* Pd16S7 (I-43m): r2SCAN meta-GGA average volume per atom 16 Å3/atom [lab value: volume 15.48 Å³/atom (diffraction)]
* ScPd4Sb (C2/m): r2SCAN meta-GGA average volume per atom 17 Å3/atom
* Ba2Pt6GaAs (R-3m): DFT (PBEsol) average volume per atom 21 Å3/atom
* ZnGa2Te4 (zinc gallium telluride) (I-42m): HSE06 hybrid DFT average volume per atom 31 Å3/atom
* Ni5SbTe2 (I4/mmm): DFT-LDA average volume per atom 16 Å3/atom
* Bi2InTe3 (C2/m): r2SCAN+rVV10 average volume per atom 43 Å3/atom
* Ta4Mo (I4/mmm): r2SCAN meta-GGA average volume per atom 17 Å3/atom
* Mg4RhAg3 (P4/mmm): r2SCAN meta-GGA average volume per atom 17 Å3/atom
* CaAg3Sb2 (Immm): r2SCAN meta-GGA average volume per atom 24 Å3/atom
* LaSbTe (P4/nmm): r2SCAN+rVV10 average volume per atom 31 Å3/atom
* MnSTe (P-6m2): rev-vdW-DF2 (remark: not the ground state; doubtful: it relaxed to a cell whose proportions differ from the given one's by over 8%) average volume per atom 19 Å3/atom
* Pa6CBr15 (Im-3m): r2SCAN+rVV10 average volume per atom 31 Å3/atom
* Fe2CoCuBe4 (P4/mmm): r2SCAN meta-GGA average volume per atom 9 Å3/atom
* Ge2Sb2Te2S3 (P-3m1): HSE06+D3 average volume per atom 24 Å3/atom
* Zn2Ga (Fd-3m): r2SCAN meta-GGA average volume per atom 16 Å3/atom
* YMnO3 (yttrium manganite) (P2_1/c): r2SCAN+U average volume per atom 13 Å3/atom [lab value: YMnO3 (P63cm): volume 12.49 Å³/atom (diffraction)]